- hexagonal TlSbO3 [P6322, #182]: r2SCAN+rVV10 shear elastic modulus 26 GPa, Young's modulus 65 GPa
- monoclinic V2CdPbO8 [C2/m, #12]: r2SCAN+U shear elastic modulus 34 GPa, Young's modulus 87 GPa
- Cu10Fe2Sc11ZrO25N [Pm]: r2SCAN+U shear elastic modulus 47 GPa, Young's modulus 128 GPa
- orthorhombic ZnMg5Ca6 [Cmmm, #65]: r2SCAN shear elastic modulus 16.7 GPa, Young's modulus 41.7 GPa, Poisson's ratio 0.25, theoretical density 1.96 g cm⁻³, bulk modulus 27.4 GPa, universal anisotropy 2.5
- perovskite calcium stannate: r2SCAN shear elastic modulus 89.0 GPa, Young's modulus 227 GPa, Poisson's ratio 0.27, theoretical density 5.55 g cm⁻³, bulk modulus 166 GPa, universal anisotropy 0.05; vs measured: shear modulus 89.3 GPa (powder, ultrasonic interferometry), density 5.572 g/cm³ (perovskite type, X-ray cell volume), bulk modulus 163 GPa (high-pressure diffraction)
- trigonal Zn2Ag2Ca3Sb4 [P-3m1, #164]: r2SCAN+rVV10 shear elastic modulus 25.7 GPa, Young's modulus 66.4 GPa, Poisson's ratio 0.29, theoretical density 5.66 g cm⁻³, bulk modulus 49.5 GPa, universal anisotropy 0.48
- tetragonal GaAu2AgBa [I-4m2, #119]: r2SCAN shear elastic modulus 12.5 GPa, Young's modulus 35.2 GPa, Poisson's ratio 0.41, theoretical density 9.87 g cm⁻³, bulk modulus 65.8 GPa, universal anisotropy 0.47
- monoclinic potassium lutetium tungstate: r2SCAN shear elastic modulus 36.8 GPa, Young's modulus 98.9 GPa, Poisson's ratio 0.34, theoretical density 7.64 g cm⁻³, bulk modulus 103 GPa, universal anisotropy 4.0
- rhombohedral Zn9Ag2Zr [R-3m, #166]: r2SCAN shear elastic modulus 30.9 GPa, Young's modulus 84.4 GPa, Poisson's ratio 0.36, theoretical density 8.14 g cm⁻³, bulk modulus 103 GPa, universal anisotropy 1.9
- LaNiO3 [R-3c]: r2SCAN shear elastic modulus 80 GPa, Young's modulus 210 GPa
- Th5As4Te [C2/m]: r2SCAN+rVV10 shear elastic modulus 44 GPa, Young's modulus 116 GPa
- trigonal AlYbLiF6 [P-31c, #163]: r2SCAN shear elastic modulus 37.2 GPa, Young's modulus 95.6 GPa, Poisson's ratio 0.29, theoretical density 4.96 g cm⁻³, bulk modulus 74.2 GPa, universal anisotropy 1.6
- tetragonal Al2RhNi [P4/mmm, #123]: r2SCAN shear elastic modulus 90.2 GPa, Young's modulus 234 GPa, Poisson's ratio 0.30, theoretical density 7.15 g cm⁻³, bulk modulus 194 GPa, universal anisotropy 1.0
- tetragonal Al7AgSr2 [P-4m2, #115]: r2SCAN shear elastic modulus 36.6 GPa, Young's modulus 91.3 GPa, Poisson's ratio 0.25, theoretical density 3.56 g cm⁻³, bulk modulus 59.9 GPa, universal anisotropy 0.08
- hexagonal Ti6ZrSb6 [P6/mmm, #191]: r2SCAN shear elastic modulus 70.2 GPa, Young's modulus 172 GPa, Poisson's ratio 0.23, theoretical density 7.09 g cm⁻³, bulk modulus 105 GPa, universal anisotropy 0.05
- InPS4 [P21/c]: r2SCAN+rVV10 shear elastic modulus 9.7 GPa, Young's modulus 24.1 GPa, Poisson's ratio 0.25, theoretical density 3.12 g cm⁻³, bulk modulus 15.7 GPa, universal anisotropy 2.2; vs measured: InPS4 (tetragonal, I-4): density 3.16 g/cm³
- Ca4Au3Bi [I4/mmm]: r2SCAN shear elastic modulus 24.7 GPa, Young's modulus 63.7 GPa, Poisson's ratio 0.29, theoretical density 7.89 g cm⁻³, bulk modulus 50.5 GPa, universal anisotropy 0.06
- Ti6MnCo5 [Immm]: r2SCAN shear elastic modulus 88.8 GPa, Young's modulus 225 GPa, Poisson's ratio 0.27, theoretical density 6.66 g cm⁻³, bulk modulus 161 GPa, universal anisotropy 0.01
- In28Ga3AsO48 [P-1]: r2SCAN shear elastic modulus 66 GPa, Young's modulus 175 GPa
- monoclinic CuSc2P4O14 [P21/c, #14]: r2SCAN shear elastic modulus 37.2 GPa, Young's modulus 90.5 GPa, Poisson's ratio 0.22, theoretical density 2.87 g cm⁻³, bulk modulus 49.9 GPa, universal anisotropy 0.80
- monoclinic Ac4N2Te2S [C2/m, #12]: r2SCAN+rVV10 shear elastic modulus 28.5 GPa, Young's modulus 72.5 GPa, Poisson's ratio 0.27, theoretical density 7.74 g cm⁻³, bulk modulus 52.4 GPa, universal anisotropy 0.28
- orthorhombic Au2Ir4B3 [Amm2, #38]: r2SCAN shear elastic modulus 61.4 GPa, Young's modulus 170 GPa, Poisson's ratio 0.39, theoretical density 17.5 g cm⁻³, bulk modulus 245 GPa, universal anisotropy 3.8
- monoclinic Ag2SrGeSe2S2 [C2, #5]: r2SCAN shear elastic modulus 16.0 GPa, Young's modulus 42.7 GPa, Poisson's ratio 0.34, theoretical density 5.13 g cm⁻³, bulk modulus 40.4 GPa, universal anisotropy 0.70
- HgNiAsO4 [P-1]: r2SCAN+U shear elastic modulus 29 GPa, Young's modulus 73 GPa
- YNi9Zn2 [P4/mbm]: r2SCAN shear elastic modulus 69 GPa, Young's modulus 182 GPa
- tetragonal Ce3O [P4/nmm, #129]: PBEsol shear elastic modulus 49 GPa, Young's modulus 120 GPa
- hexagonal Bi3Au3Ba [P63/m, #176]: r2SCAN shear elastic modulus 14 GPa, Young's modulus 39 GPa
- tetragonal Bi2YO4I [P4/mmm, #123]: r2SCAN shear elastic modulus 41.5 GPa, Young's modulus 105 GPa, Poisson's ratio 0.26, theoretical density 7.83 g cm⁻³, bulk modulus 66.1 GPa, universal anisotropy 1.3
- monoclinic V6GeC3 [P21/m, #11]: r2SCAN shear elastic modulus 113 GPa, Young's modulus 292 GPa
- tetragonal Sn2ZnCa [P4/mmm, #123]: r2SCAN shear elastic modulus 19.9 GPa, Young's modulus 52.7 GPa, Poisson's ratio 0.32, theoretical density 5.97 g cm⁻³, bulk modulus 49.6 GPa, universal anisotropy 0.19
- monoclinic Ti8Cs3O16 [C2/m, #12]: r2SCAN shear elastic modulus 29 GPa, Young's modulus 78 GPa
- orthorhombic LaYO3 [Pnma]: r2SCAN shear elastic modulus 65.1 GPa, Young's modulus 170 GPa, Poisson's ratio 0.30, theoretical density 6.00 g cm⁻³, bulk modulus 143 GPa, universal anisotropy 0.11